Formula	Symmetry	Case	Theory	Result	measured
Sr4CaO(O2)4	I4/mmm	-	PBEsol, on the structure from HSE06	optical dielectric constant ε∞ (PBEsol) 3.47	-
cubic Ba₂MnUO₆	Fm3̄m, no. 225	transition: Curie	r²SCAN+U fit to orders, mean field	mean-field Curie temperature from energy mapping 56 K	-
2H-WSe₂	P6₃/mmc, no. 194	-3% uniaxial strain along [0001]	GW (G0W0@PBE)	computed Eg 1.0 eV	unstrained WSe2 (P63/mmc): band gap = 1.2 eV (indirect)
rhombohedral K₄ZnAs₂	R3̄m, no. 166	+1% biaxial strain in the (0001) plane	DFT-PBEsol	lowest optical phonon frequency at Γ (imaginary shown as negative) 35.07 cm^-1; average κL at 300 K 0.939 W m⁻¹ K⁻¹; in-plane (⊥ c) lattice thermal conductivity at 300 K 1.015 W m⁻¹ K⁻¹; κL along the c axis at 300 K 0.786 W m⁻¹ K⁻¹; average lattice thermal conductivity of the isotopically pure crystal at 300 K 0.941 W m⁻¹ K⁻¹	-
cubic TaC	-	+1.6% biaxial strain in the (001) plane	DFT-PBE	lowest optical phonon frequency at Γ (imaginary shown as negative) 494.3 cm^-1	-
monoclinic NaLaOs₄P₄	C2/m, no. 12	no spin	r²SCAN+rVV10	density 10.09 g cm⁻³; cohesive energy 6.02 eV/atom; electronic density of states at the Fermi level N(EF) 0.40 per eV per atom	-
galena (PbS)	Fm3̄m, no. 225	+3% biaxial strain in the (111) plane	PW91	E_strained − E_unstrained 11.44 meV atom⁻¹; average in-plane stress (σxx + σyy)/2 (tensile > 0) 2.249 GPa	-
cubic TiNbMoAl	F4̄3m, no. 216	-	DFT-PBEsol	V/N 16 Å^3/atom	-
monoclinic K₂NaScBr₆	P2₁/c, no. 14	-	DFT (r2SCAN)	density 3.31 g cm⁻³; signed distance to the hull of all other phases (positive above) -18 meV atom⁻¹; cohesive energy 3.45 eV/atom	-
GaAs, doped with 10^19.5 cm⁻³ Be, grown at 480 °C with anion share 0.4	-	-	VASP (PBEsol)	log₁₀(p/cm⁻³) 19.50; log10 concentration at the solubility limit (at./cm³) 20.19; supersaturation of the dopant -0.251 eV	-
α-Sn	-	at 1.5 GPa	DFT (r2SCAN)	V/N 34 Å^3/atom	Sn (Fd-3m) at ambient pressure: volume = 34.19 Å³/atom (diffraction)
orthorhombic Ti₃CuN	Cmcm, no. 63	-	DFT-PBEsol	E_f -0.9 eV/atom	-
In2AlIrS6	R3	-	r²SCANh	V/N 19 Å^3/atom	-
tetragonal CsBaSb	P4/nmm, no. 129	-	hybrid DFT (HSE06)	computed Eg 1.6 eV	-
rhombohedral CdHfO₃	R3c, no. 161	-	DFT (r2SCAN)	density 8.82 g cm⁻³; cohesive energy 5.96 eV/atom	-
La2Ni5C3	P4/mbm	-	DFT (r2SCAN)	V/N 14 Å^3/atom	volume = 13.98 Å³/atom (diffraction)